DFT results

| formula | space group | case | functional | remark | formation enthalpy [eV atom⁻¹] | lab value |
|---|---|---|---|---|---|---|
| La4Ge2Te | I-42d | - | r2SCAN | - | -1.17 | - |
| ordered InP₀.₂₅As₀.₅Sb₀.₂₅ | Pmm2, no. 25 | - | r²SCAN+rVV10 | doubtful: it includes the strain energy of another functional's geometry | -0.29 | - |
| C40 CrSi2 | P6222 | - | r2SCAN | - | -0.24 | formation enthalpy -23 kcal/mol (298 K) |
| Y2RePt3Si4 | P-4m2 | - | r2SCAN | - | -1.05 | - |
| C₁₂S₂Cl₁₀ | C2/c, no. 15 | - | r²SCAN+rVV10 | - | -0.06 | - |
| Mg₂Ta₂O₇ (magnesium tantalum oxide) | C2/m, no. 12 | - | TPSS | doubtful: it includes the strain energy of another functional's geometry | -2.80 | - |
| Ba2Rh2SnSi | P4mm | - | r²SCAN+rVV10 | - | -0.73 | - |
| U₂Nb intermetallic | I4/mmm, no. 139 | - | MACE-MPA-0 (machine-learned potential) | - | 0.12 | - |
| Fr₄CoO₄ (francium cobalt oxide) | C2/m, no. 12 | - | r²SCAN+U+rVV10 | - | -1.26 | - |
| ordered In₀.₅Al₀.₂₅Ga₀.₂₅Te | Cm, no. 8 | - | PET-OMat-S (machine-learned potential) | - | -0.33 | - |
| Fe₂In₂O₇ (iron indium oxide) | Fd3̄m, no. 227 | - | r²SCAN+U | - | -1.54 | - |
| TiV₂O₄ (titanium vanadium oxide) | C2/m, no. 12 | - | r²SCAN+U | - | -2.62 | - |
| Np(PO4)Cl | C2/m | - | r2SCAN | - | -2.83 | - |
| ordered ZnSn₀.₅Ge₀.₅As₂ | I4̄, no. 82 | 1 + 1 superlattice | PET-OMAD-S (machine-learned potential) | doubtful: a label or description may not fit the structure that was computed | -0.13 | - |
| ScRu₂Ge₂ (scandium ruthenium germanide) | I4/mmm, no. 139 | - | r2SCAN | - | -0.54 | - |
| Sc₂Se₃ (scandium selenide) | P3̄m1, no. 164 | - | mBEEF | doubtful: it includes the strain energy of another functional's geometry | -1.79 | - |
| Ca₄LaAsSe₄ | I4/m, no. 87 | - | r²SCAN+rVV10 | - | -2.20 | - |
| B2 ScRu | - | - | rev-vdW-DF2 | - | -0.55 | formation enthalpy -89 kJ/mol (by direct synthesis calorimetry) |
| VCdI₄ (vanadium cadmium iodide) | C2/m, no. 12 | - | HSE06+D3(BJ) | - | -1.18 | - |
| Sr₃CaCuAgSb₂ | Pmm2, no. 25 | 1 + 1 superlattice | MACE-MPA-0 (machine-learned potential) | - | -0.61 | - |
| ordered TiTa₀.₅Nb₀.₅Bi | P2₁/m, no. 11 | 2 + 2 superlattice | HSE06 | - | -0.03 | - |
| Nb6CN5 | Amm2 | - | HSE06 | - | -1.15 | - |
| Sr₂NiPdIn₂ intermetallic | Pmn2₁, no. 31 | - | HSE06 | doubtful: it includes the strain energy of another functional's geometry | -0.51 | - |
| Rb₄Mg₃Cl₁₀ (rubidium magnesium chloride) | I4/mmm, no. 139 | - | r²SCAN+rVV10 | - | -2.31 | - |